Calculated properties

| Crystal | Space group | System | Method | Remark | Result | measured |
|---|---|---|---|---|---|---|
| Ta$_3$As$_2$ | No. 83 | - | SevenNet-l3i5 (machine-learned potential) | - | isotropic shear modulus μ (Hill approximation) 54.87 GPa; aggregate Young's modulus Y (VRH) 149.6 GPa; C$_{11}$ 255.2 GPa; C$_{12}$ 151.7 GPa; C$_{13}$ 149.5 GPa; C$_{33}$ 232.2 GPa | - |
| In$_7$AlSb$_8$ | No. 216 | absolute temperature 600 K | r2SCAN+rVV10 | - | Λ$_{median}$ of heat-carrying phonons 100 nm; κ-weighted median phonon speed 1.9 km s⁻¹; median relaxation time of heat-carrying phonons 65 ps | - |
| CuGe$_2$O$_5$ | No. 51 | - | DFT (r2SCAN) | - | computed band-gap energy 0.61 eV | - |
| BaSbF$_5$ | No. 57 | (011)-oriented surface, top layer F, then F, F, F and SbF | DFT (r2SCAN) | - | γ$_{surf}$ 0.40 J/m² | - |
| Sr$_3$MgGe$_2$O$_8$ | No. 15 | - | DFT (r2SCAN) | - | vibrational free energy F$_{vib}$ at T = 50 K 61 meV/atom; vibrational free energy F$_{vib}$ at T = 100 K 59 meV/atom; vibrational free energy F$_{vib}$ at T = 200 K 47 meV/atom; vibrational free energy F$_{vib}$ at T = 298 K 27 meV/atom; vibrational free energy F$_{vib}$ at T = 600 K -71 meV/atom; vibrational free energy F$_{vib}$ at T = 1000 K -257 meV/atom | - |
| Mg$_2$Ir$_3$Sb | - | (10$\bar{1}$0)-oriented film, about 8 Å thick, orientation given in the ordered crystal's axes, with indium in place of the outermost magnesium | DFT-PBEsol | - | workfunction 4.55 eV | - |
| Ca$_3$Al$_5$ | No. 63 | - | DFT (r2SCAN) | - | reflectance at a wavelength of 450 nm 60 %; reflectance at a wavelength of 550 nm 59 %; reflectance at a wavelength of 633 nm 58 %; reflectance at a wavelength of 650 nm 57 % | - |
| Fr$_2$VI$_6$ | No. 166 | - | r2SCAN+U+rVV10 | - | V atomic magnetic moment μ(V) 1.98 Bohr magnetons; I atomic magnetic moment μ(I) -0.09 Bohr magnetons | - |
| K4SeSO6 | P3m1, No. 156 | -1% biaxial strain parallel to (0001) | DFT-PBEsol | - | computed band-gap energy 4.33 eV | - |
| AgMgGaSe3 | Cm | Ga vacancy, in the growth that favours it most | r2SCAN+rVV10 with HSE06 band edges | further charges may be stable | E$_{form}$ at the VBM (q = +1) 2.08 eV; E$_{form}$ at the VBM (q = -1) 2.56 eV; E$_{form}$ at the VBM (q = -2) 3.08 eV; E$_{form}$ at the VBM (q = -3) 4.57 eV | - |
| Ba$_3$Pt$_2$Bi$_4$ | No. 12 | - | r2SCAN+rVV10 | - | mean ε2 over 800–2500 nm (interband only, no Drude term) 17 | - |
| Au$_7$Zn$_2$Ga$_2$ | No. 44 | (010)-oriented surface, thickness t = 12.4 Å | DFT-PBEsol | doubtful | N(E) within ~0.2 eV of E$_F$ 0.275 states/eV per atom | - |
| Ir4InB4 | P42/n | - | DFT (r2SCAN) | - | ΔH$_f$ -0.20 eV atom⁻¹ | - |
| RhCuB | No. 43 | - | DFT (r2SCAN) | - | ε$_1$ at 633 nm 3.6; optical dielectric constant (imaginary part, 633 nm) 18 | - |
| hexagonal YInO$_3$ | No. 185 | hole transport | r2SCAN + spin-orbit coupling | - | Seebeck coefficient α for a doping density of 1e+18/cm³ at 300 K 742 uV/K; Seebeck coefficient α for a doping density of 1e+19/cm³ at 300 K 544 uV/K; Seebeck coefficient α for a doping density of 1e+20/cm³ at 300 K 348 uV/K; Seebeck coefficient α for a doping density of 1e+21/cm³ at 300 K 164 uV/K | - |
| NaSmTe$_2$ | No. 166 | free carriers (electrons) | r2SCAN + spin-orbit coupling | The undoped crystal's own electrons and holes change the coefficient by 10 μV/K or more up to 10¹⁸ per cm³ at 900 K, and the second set's often at heavier doping and lower temperature too. Those values hang on the gap, and on giving electrons and holes the same relaxation time. r2SCAN usually makes a gap too narrow. In the DFT code and without spin-orbit coupling, HSE06 gives these bands a gap of 1.72 eV | highest power factor normalised by the relaxation time at 300 K 12 ×10¹⁰ W/(m K² s); highest power factor normalised by the relaxation time at 600 K 33 ×10¹⁰ W/(m K² s); highest power factor normalised by the relaxation time at 900 K 59 ×10¹⁰ W/(m K² s) | - |
| Ba2Au3ZnBi4 | P-4m2 | - | r2SCAN+rVV10 | - | ΔH$_f$ -0.53 eV atom⁻¹ | - |
| B$_{0.398}$C$_{0.318}$N$_{0.284}$:H glass (12 at.% H, ρ = 3.049 g/cm³) | - | - | r2SCAN with HSE06's shift | a learned potential made the glass; this method failed a lab check: refractive index | RI at 633 nm 2.661 | - |
| Tl$_3$NdTm$_2$Se$_6$ | No. 12 | - | r2SCAN+rVV10 | - | average volume per atom 28.6 Å^3/atom | - |
| Fr$_2$Rb$_3$F$_6$ | No. 12 | - | DFT (r2SCAN) | - | ΔH$_f$ -2.54 eV atom⁻¹ | - |
| Mn$_2$CdHgS$_3$Se | No. 6 | - | MACE-MPA-0 (machine-learned potential) | not the ground state | lowest q = 0 optical phonon frequency ν$_{opt}$ (minus sign if imaginary) 27.78 cm^-1 | - |
| SrLa2Ta2N6 | I4/mmm | - | HSE06 + spin-orbit coupling | - | intrinsic a-axis conductivity normalised by the relaxation time τ at 600 K 0.0045 ×10¹⁸ per Ω m s; intrinsic a-axis conductivity normalised by the relaxation time τ at 900 K 0.11 ×10¹⁸ per Ω m s | - |
| K$_2$Cu$_3$P$_4$O$_{12}$F$_4$ | No. 14 | - | DFT (r2SCAN) | - | ΔE$_{hull}$ 0.0 meV/atom; cohesive energy (E$_{coh}$) 4.76 eV atom⁻¹; ρ 3.43 g cm⁻³ | - |
| RbSmS$_2$ | No. 166 | - | DFT (r2SCAN) | - | average volume per atom 28.7 Å^3/atom | volume = 28.34 Å³/atom (293 K, diffraction) |